Computed values

[r2SCAN] PdNbZrHf (#99): lightness (L*) = 83, colour parameter a* = -3, CIELAB b* = 8, CIELAB chroma = 9
[r2SCAN + spin-orbit coupling] AlNi14Nb (#123): anisotropy constant K = 0.34 MJ/m³, E_MAE = 0.094 meV per magnetic atom, net spin magnetization = 0.42 T
[r2SCAN] CuFeCr4S8 (F-43m): mean phonon frequency = 245 cm⁻¹, θD (from mean phonon frequency) = 470 K, maximum phonon gap = 0 cm⁻¹, zero-point energy (ZPE) = 45.6 meV/atom, mass-specific isochoric heat capacity at 298 K = 0.527 J g⁻¹ K⁻¹
[r2SCAN+rVV10] NbFr2Br5Cl (#107): dNN(Nb–Cl) = 2.38 Å, dNN(Nb–Br) = 2.56 Å, dNN(Fr–Br) = 3.78 Å
[r2SCAN+rVV10] CsOH·3H2O (P21/c), (100) surface, ending in 2 H over 2 O, from the bulk band edges: surface ionisation energy = 6.24 eV
[r2SCAN + spin-orbit coupling] PdRb2H4 (#136): r²SCAN bandgap including SOC = 3.27 eV
[r2SCAN] Pb3Ca (#221), neutral Ca on the Pb site, 32-atom cell, Ca-rich: formation energy E_f = -0.99 eV
[r2SCAN] Zn3CdS4 (#160), at 3 GPa: frequency of the lowest Γ-point optical mode (negative values denote imaginary frequencies) = 37.43 cm⁻¹
[r2SCAN+rVV10] C14H6CrO6S (#2): conduction-band effective mass at 3° to the b direction = 4.5 m0, effective mass mn* for electrons 6° away from the a axis = 13 m0
[r2SCAN] Sr3Pt2Ga4 (C2/m): plasma frequency ωp = 4.17 eV, rms Fermi velocity ⟨v_F²⟩^(1/2) = 5.24 ×10⁵ m/s, resistivity–mean free path product (ρλ) = 16.5 ×10⁻¹⁶ Ω m², ħω_p,min = 3.08 eV, Drude plasma energy (maximum over directions) = 4.88 eV, product of bulk resistivity and mean free path (ρ0λ) along the optimal axis = 12.8 ×10⁻¹⁶ Ω m²
[r2SCAN] NpBa2Rb2O6 (#12): total magnetic moment per atom = 0.09 μB/atom
[DD-RSH-CAM] Ga5As3S3 (Pmm2), As vacancy, site 1c at 0.5 0 0.26 (remark: further charges may be stable): (3+/+) CTL above the VBM = 0.04 eV, (3+/+) CTL below the CBM = 1.94 eV, (+/−) CTL above the VBM = 0.94 eV, (+/−) CTL below the CBM = 1.04 eV, (−/3−) CTL above the VBM = 1.73 eV, (−/3−) CTL below the CBM = 0.25 eV
[r2SCAN+rVV10] TaNi3(100)/BeO(10-10) (remark: this method failed a lab check: work of separation): interfacial work of separation = 1.64 J m⁻²
[r2SCAN] Au4AgCa2Sb3 (#115): frequency of the lowest Γ-point optical mode (negative values denote imaginary frequencies) = -32.40 cm⁻¹
[r2SCAN+rVV10] hexagonal C(0001)/hexagonal MoTe2(0001) (remark: this method failed a lab check: work of separation): interfacial work of separation = 0.34 J m⁻²
[r2SCAN] a-Co55Fe21Zr14B10 (remark: a learned potential made the glass): density = 7.941 g/cm³, formation energy = -0.037 eV atom⁻¹
[r2SCAN+rVV10] Np3Tl3NaS8 (#166): electron mass m* in the basal (ab) plane = 4.1 m0, electron m* (∥ c) = 22 m0
[r2SCAN] AgIrAsO6 (P-31c): wavenumber shift per unit pressure of the highest-lying mode = 1.0 cm-1/GPa, γi of the highest-frequency mode = 0.11, minimum Grüneisen coefficient of vibrational modes with wavenumbers of at least 50 cm-1 = -0.24, bulk modulus B = 72 GPa
[r2SCAN] Ti3Sr2O8 (#12): frequency of the most intense Raman mode = 694 cm⁻¹, percentage of the total Raman spectral area in the strongest line = 15, Raman scattering efficiency S of the strongest mode = 120 ×10⁻⁹ per cm per sr, differential Raman cross section per unit volume summed over all lines = 810 ×10⁻⁹ per cm per sr, average ion-clamped dielectric constant = 4.35
[PBEsol] CuNi6Ta (#187): frequency of the lowest Γ-point optical mode (negative values denote imaginary frequencies) = 102.4 cm⁻¹, phonon-limited in-plane resistivity ρab at 300 K = 25.09 micro-ohm cm, phonon-limited resistivity along the c axis at 300 K = 25.60 micro-ohm cm, EPC constant λ = 0.113, electronic mean free path at T = 300 K = 10.32 nm
[r2SCAN with the coupling to phonons] V2CP MAX phase (#194), spin-orbit: if heavy: γ (r2SCAN, with SOC correction if any) = 5.10 mJ/(mol K²)
[r2SCAN+U] LaMo3B4O12 (#155): dNN(B–O) = 1.37 Å, dNN(Mo–O) = 2.10 Å, dNN(La–O) = 2.47 Å
[r2SCAN] NiZr4Ge (#124): formation energy per atom = -0.51 eV atom⁻¹
[r2SCAN] Be2GeSiN4 (Pc): total magnetic moment per atom = 0.00 μB/atom
[r2SCAN+rVV10 with HSE06 band edges] SiH on Cu2WS4: CBO (SiH relative to Cu2WS4) = 1.245 eV
[MS2] Cr3Ir (Pm-3n), at 5 GPa: average volume per atom = 11.8 Å³/atom; vs experiment: Cr3Ir (Pm-3n) at ambient pressure: volume = 12.71 Å³/atom (diffraction)
[r2SCAN+rVV10] SbAsTeSe2 (#160): strain ε of the layer when freed from the bulk = -0.4 %, center-to-center distance between adjacent layers in the bulk = 9.71 Å, shortest interlayer contact = 3.78 Å
[r2SCAN+rVV10] IrAg2LiF8 (#10): average electron effective mass = 2.40 m0
[MACE-MPA-0 (machine-learned potential)] Hg2ZnMgTe4 (#121), +3% biaxial strain in the (001) plane: strain-induced change in total energy = 7.665 meV/atom, average in-plane normal stress (+ tensile, − compressive) = 1.168 GPa
[r2SCAN] ScY (#62): formation energy per atom = 0.03 eV atom⁻¹
[r2SCAN] Hf2ZrIrCu2Al3 (Amm2): Im ε_inter at ħω = 0.5 eV = 43, Im ε_inter at ħω = 0.75 eV = 28, Im ε_inter at ħω = 1 eV = 29, Im ε_inter at ħω = 1.25 eV = 29, Im ε_inter at ħω = 1.5 eV = 24, Im ε_inter at ħω = 2 eV = 21
[r2SCAN+rVV10] amorphous Sb19Te47S34 (remark: a learned potential made the glass; this method failed its lab check; its conductivities tend to be low): harmonic (Allen-Feldman) thermal conductivity at 600 K = 0.152 W m⁻¹ K⁻¹